r2SCAN gives Fe$_{3}$O$_{5}$ in C2/m a formation energy per atom of -1.4 eV per atom. r²SCAN+rVV10 gives NH$_{4}$FeCl$_{4}$ in I4$_{1}$/a a density of 2.05 g/cm^3, an E$_{compound}$ − E$_{competing}$ phases of -19 meV atom⁻¹ and an atomisation energy per atom of 3.33 eV per atom. PBE gives HfZrN2 in P-6m2 a formation energy per atom of -1.8 eV per atom. GW (G₀W₀@PBE) gives rocksalt SrS (+1.5% biaxial strain in the (111) plane) a calculated minimum direct band gap of 4.484 eV. Measurements on unstrained SrS (NaCl structure, Fm-3m) find a smallest direct gap of 4.83 eV (2 K, at X). r2SCAN predicts that CeFeRuB$_{6}$ in Imm2 has a density of 7.07 g/cm^3, an E$_{compound}$ − E$_{competing}$ phases of 49 meV atom⁻¹, an atomisation energy per atom of 6.26 eV per atom and a N(E$_{F}$) of 0.30 per eV per atom. SCAN gives ordered Cs$_{0.75}$Rb$_{0.25}$AsO$_{2}$ in Pm (remark: doubtful: it includes the strain energy of another functional's geometry) a mixing energy relative to RbAsO$_{2}$ and CsAsO$_{2}$ in the Pbcm structure of 4.290 meV atom⁻¹. r²SCAN+rVV10 gives VI3 in P63/mcm a max. atomic moment of 1.96 μB. r²SCAN+U+rVV10 gives MnTiBr$_{5}$ in Cm (remark: the magnetic order is undecided) a max. atomic moment of 4.48 μB, a saturation magnetization of 0.36 T and an energy gain of the FM state over the most stable alternative spin configuration of 0.4 meV per magnetic atom. r²SCAN+U gives Sr$_{2}$FeSbO$_{6}$ in Cmmm an average volume per atom of 13 A^3/atom. HSE06 predicts that K2CuTaSe4 in Fddd has a calculated E$_{g}$^dir of 2.96 eV. HSE06 predicts that BaLaInTe3 in Imm2 has an average volume per atom of 39 A^3/atom. MACE-MPA-0+D3(BJ) (machine-learned potential) gives a 2D sheet of ordered W$_{0.5}$Mo$_{0.5}$S$_{1.5}$Te$_{0.5}$ in Pmn2$_{1}$ (1 layer) a cleavage energy of 0.5 J/m^2. r²SCAN+rVV10 gives AlPS$_{4}$ in I$\bar{4}$ a highest zone-centre vibrational wavenumber excluding the longitudinal-optical (LO) shift of 550 cm^-1, a phonon frequency ω of the strongest Raman-active mode with 120 < ω < 400 cm⁻¹ of 291 cm^-1, a differential Raman cross-section per unit volume of the most intense peak between 120 and 400 cm⁻¹ of 684.9 10⁻⁹ per cm and steradian, a total Raman dS/dΩ (non-LO modes, 120–400 cm⁻¹) of 1378.6 10⁻⁹ per cm and steradian and an integrated intensity of the strongest Raman peak between 120 and 400 cm⁻¹ relative to the whole spectrum of 31 %. HSE06 predicts that SrBiS2F in P4/nmm has a calculated E$_{g}$^dir of 1.23 eV. Experimentally, it has an optical gap of 1.07 eV (at an unstated temperature, by optical absorption, on a powder). r2SCAN gives MgCu2-type ScNi$_{2}$ a density of 6.71 g/cm^3, an E$_{compound}$ − E$_{competing}$ phases of -65 meV atom⁻¹, an atomisation energy per atom of 4.93 eV per atom and a N(E$_{F}$) of 0.63 per eV per atom. revPBE gives rock-salt BaS in Fm-3m (-0.75% biaxial strain in the (111) plane) an orientationally averaged effective hole mass (harmonic average) of 0.600 m_0, an E$_{strain}$ of 0.841 meV atom⁻¹ and a mean in-plane normal stress in the tension-positive convention of -0.526 GPa. r2SCAN gives MnCoB$_{2}$ in P2$_{1}$/m a max. atomic moment of 2.15 μB, a saturation magnetization of 0.00 T, a spin polarization ratio at the Fermi energy (absolute value) of 0.0 % and an energy gain of the FM state over the most stable alternative spin configuration of -10.1 meV per magnetic atom. When Co0.5Mn0.5B (alloy, Pnma) is measured, the saturation moment per atom is 0.4245 μB (VSM). r2SCAN predicts that GdIrSi3 in I4mm has a shear modulus of 68.6 GPa and a Young's modulus (Y) of 176 GPa. PBEsol gives ω-Ti a bulk modulus B$_{0}$ of 120 GPa. When Ti (P6/mmm) is measured, the bulk modulus is 138 GPa (ω). Boltzmann equation in r²SCAN gives cubic YOF in F$\bar{4}$3m (temperature: 300, grain: 20) a lattice thermal conductivity (κ$_{xx}$ + κ$_{yy}$ + κ$_{zz}$)/3 at room temperature (r2SCAN, BTE) of 13.76 W m-1 K-1, a κ$_{lat}$ along the lowest-conductivity axis (T = 300 K, BTE, r²SCAN) of 13.76 W m-1 K-1, a κ$_{L}$,max/κ$_{L}$,min at room temperature (r2SCAN, BTE) of 1.00, a r2SCAN BTE mode-averaged phonon linewidth normalized by frequency at room temperature of 2.4 %, an off-diagonal fraction κ$_{OD}$/κ$_{L}$ at room temperature (BTE, r2SCAN) of 3 % and a r2SCAN lattice thermal conductivity at room temperature for a grain size of 20 nm of 6.6 W m-1 K-1. r2SCAN gives Sc$_{4}$N$_{2}$S$_{3}$ in C2/c an ε$_{∞}$ (r2SCAN) of 7.54. PBEsol predicts that Zr$_{2}$HfC in P6$_{3}$/mmc has an electronic density of states near the Fermi level (within about 0.2 eV) of 0.527 states/eV per atom, a Voigt–Reuss–Hill shear modulus of 77.20 GPa, a Hill Young's modulus E$_{H}$ of 193.3 GPa, an elastic stiffness constant C$_{11}$ of 270.2 GPa, an elastic stiffness constant C$_{12}$ of 79.37 GPa and an elastic stiffness constant C$_{13}$ of 66.96 GPa. PBEsol gives WNiIr$_{2}$ in Cmcm a formation energy per atom of -0.2 eV per atom. r²SCAN+rVV10 predicts that TlCaI$_{3}$ in Cmcm has an average volume per atom of 39 A^3/atom. r2SCAN gives Cd(OH)Br in Pnma a formation energy per atom of -1.2 eV per atom. HSE06 gives cubic InP in F$\bar{4}$3m a calculated band gap of 1.5 eV. When it is measured, the band gap is 1.35 eV (300 K). HSE06 predicts that Cs$_{2}$Sn$_{2}$S$_{5}$ in C2/c has a calculated E$_{g}$^dir of 2.98 eV. the study of a defect (r²SCAN+rVV10, against HSE06's band edges) gives interstitial H in KIn3S4 in I422 a ΔE$_{f}$ of the defect at midgap under optimal growth conditions for its formation of 1.64 eV. r2SCAN gives FeSi$_{4}$P$_{4}$ in P1 (remark: without LO-TO splitting) a highest Γ-point phonon frequency of 524 cm^-1. HSE06@PBE predicts that KSe$_{3}$Br in R3m has a calculated minimum direct band gap of 2.184 eV. r²SCAN, from the Fermi surface predicts that ordered Ba$_{0.5}$Sr$_{0.5}$ in Pm$\bar{3}$m has an average plasma frequency of 2.31 eV. PBE predicts that LiGaSi$_{2}$O$_{6}$ in C2/c has a density of 3.59 g/cm^3, an E$_{compound}$ − E$_{competing}$ phases of 43 meV atom⁻¹ and an atomisation energy per atom of 5.66 eV per atom.